Computed values

CrSeS (P63mc), at 300 K by r2SCAN+rVV10 → lattice thermal conductivity along the a axis 44 W/m-K, κ_L,b 44 W/m-K, c-axis lattice thermal conductivity 2.4 W/m-K
CrCu3S4 (I-42m) by DFT (r2SCAN) → intensity reflection coefficient at 450 nm 43 %, intensity reflection coefficient at 550 nm 39 %, intensity reflection coefficient at 633 nm 30 %, intensity reflection coefficient at 650 nm 30 %
YPdCuGa2 (I-4m2) by DFT (r2SCAN) → Y 4d projected DOS at the Fermi level (states/eV per Y atom) 0.99, Pd 4d projected DOS at the Fermi level (states/eV per Pd atom) 0.32, Cu 3d projected DOS at the Fermi level (states/eV per Cu atom) 0.17, Ga 4s projected DOS at the Fermi level (states/eV per Ga atom) 0.051, Ga 4p projected DOS at the Fermi level (states/eV per Ga atom) 0.52
rock-salt zirconium nitride (Fm-3m) by DFT (r2SCAN) → DOS within ~0.2 eV of E_F 0.326 states/eV per atom, mean magnitude of the group velocity on the Fermi surface 10.40 10⁵ m/s, ħω_p (directional average) 8.888 eV, (ρλ)_avg over directions 6.732 10⁻¹⁶ Ω m² [observed: ZrN (Fm-3m): plasma energy 8.08 eV (film, Drude-Lorentz fit to a published dielectric function)]
Rh5Ta4Mg (P4/mmm) by DFT (r2SCAN) → Ta 5d projected DOS at the Fermi level (states/eV per Ta atom) 1.10, Rh 4d projected DOS at the Fermi level (states/eV per Rh atom) 0.47
AuGaSn (F-43m) by DFT (r2SCAN) (remark: metallic, and in good metals electrons carry most of the heat) → κ_el at 300 K from the Wiedemann–Franz relation 45 W/m-K, B/G ratio 5.73, speed of longitudinal sound waves 3.18 km/s, transverse wave speed c_T 1.20 km/s, Debye sound velocity v_D 1.36 km/s, Debye temperature θ_D 144 K, minimum lattice thermal conductivity 0.39 W/m-K
Pt2AgTe3 (P-3m1) by DFT (r2SCAN) → Ag 4d projected DOS at the Fermi level (states/eV per Ag atom) 0.025, Pt 5d projected DOS at the Fermi level (states/eV per Pt atom) 0.075, Te 5s projected DOS at the Fermi level (states/eV per Te atom) 0.006, Te 5p projected DOS at the Fermi level (states/eV per Te atom) 0.20
CrRh2O6 (P-31m) by DFT (r2SCAN) → electric field gradient V_zz at O -6.67 ×10²¹ V/m², oxygen electric field gradient (EFG) asymmetry parameter 0.33, magnitude of the O quadrupole coupling constant 4.13 MHz, highest NQR transition frequency for O 1.21 MHz
AlZnTlF6 (Imma) by DFT (r2SCAN) → energy separation between the two highest valence bands 0.31 eV
silicon carbide (P3m1) by evGW0@r2SCAN → calculated band gap 2.8 eV [observed: SiC (8-layer polytype, P63mc): band gap 2.8 eV (optical)]
Y3Si5ON9 (Pbcm) by DFT (r2SCAN) → electric field gradient V_zz at O 3.65 ×10²¹ V/m², oxygen electric field gradient (EFG) asymmetry parameter 0.30, magnitude of the O quadrupole coupling constant 2.26 MHz, highest NQR transition frequency for O 0.666 MHz
AlHg2TlBr4 (P1) by r2SCAN+rVV10 → effective hole mass along a direction tilted 4° from the normal to the b–c plane 0.47 m_0, hole effective mass at 7° from [011] 2.6 m_0, hole effective mass at 10° from [01−1] 4.3 m_0
AuPt2Fe(11-20) slab (R-3m), 6.9 Å film by DFT (r2SCAN) → net magnetization 1.0 Bohr magnetons per atom
CuSr2 (C2/m) by r2SCAN+rVV10 → enthalpy of formation 0.0 eV atom⁻¹
Rh4La3CaO12 (Pm) by DFT (r2SCAN) → ⟨V_Bader⟩(Ca) 11.5 Å³, ⟨V_Bader⟩(La) 16.9 Å³, ⟨V_Bader⟩(Rh) 11.5 Å³, ⟨V_Bader⟩(O) 11.4 Å³
C6H5FN2O2 (P2_1/c) by r2SCAN+rVV10 → energy above the convex hull 478 meV/atom, cohesive energy 4.82 eV atom⁻¹, calculated density 1.76 g/cm^3
CsTe3Se (P-1) by r2SCAN+rVV10 → energy above the convex hull 46 meV/atom, cohesive energy 2.67 eV atom⁻¹, calculated density 5.06 g/cm^3, energy of formation including the spin-orbit interaction -0.474 eV atom⁻¹
Ruddlesden-Popper F7K3Zn2, Zn-on-K antisite, crystallographic site 4e, x/a = 0, y/b = 0, z/c = 0.18 by r2SCAN with HSE06 band edges → PL FWHM (300 K, hole capture, initial charge -1) 0.76 eV
InSn2I5 (I4/mcm), (103) surface by r2SCAN+rVV10 → surface energy σ 0.2 J m⁻²
rubidium nickel tribromide (P6_3/mmc) by r2SCAN+U+rVV10 → electric field gradient V_zz at Rb 1.95 ×10²¹ V/m², rubidium electric field gradient (EFG) asymmetry parameter 0.00, magnitude of the Rb quadrupole coupling constant 6.29 MHz, highest NQR transition frequency for Rb 3.14 MHz, electric field gradient V_zz at Ni 0.29 ×10²¹ V/m², nickel electric field gradient (EFG) asymmetry parameter 0.06
Bi2ScZr3La4Sb2 (C2) by r2SCAN+D3(BJ)-ATM (remark: doubtful: it includes the strain energy of another functional's geometry) → enthalpy of formation -0.8 eV atom⁻¹
Bi2BaB4O10 (P2_1/c), V_B center, site 4e at 0.2 0.13 0.66, in the growth that favours it most by r2SCAN with HSE06 band edges (remark: further charges may be stable) → ΔE_f(q = +3) with the Fermi energy at the VBM 2.29 eV, ΔE_f(q = +2) with the Fermi energy at the VBM 2.52 eV, ΔE_f(q = +1) with the Fermi energy at the VBM 3.13 eV, ΔE_f(q = 0) with the Fermi energy at the VBM 4.34 eV, ΔE_f(q = -1) with the Fermi energy at the VBM 5.40 eV, ΔE_f(q = -2) with the Fermi energy at the VBM 7.65 eV
NiCeSi (I4_1md) by DFT (r2SCAN) → Ce 5d projected DOS at the Fermi level (states/eV per Ce atom) 0.67, Ce 4f projected DOS at the Fermi level (states/eV per Ce atom) 2.16, Ni 3d projected DOS at the Fermi level (states/eV per Ni atom) 0.47, Si 3p projected DOS at the Fermi level (states/eV per Si atom) 0.43
In5As4Sb (I-4m2) by PET-OMat-S (machine-learned potential) (remark: without LO-TO splitting) → ω_max(Γ) 206 cm⁻¹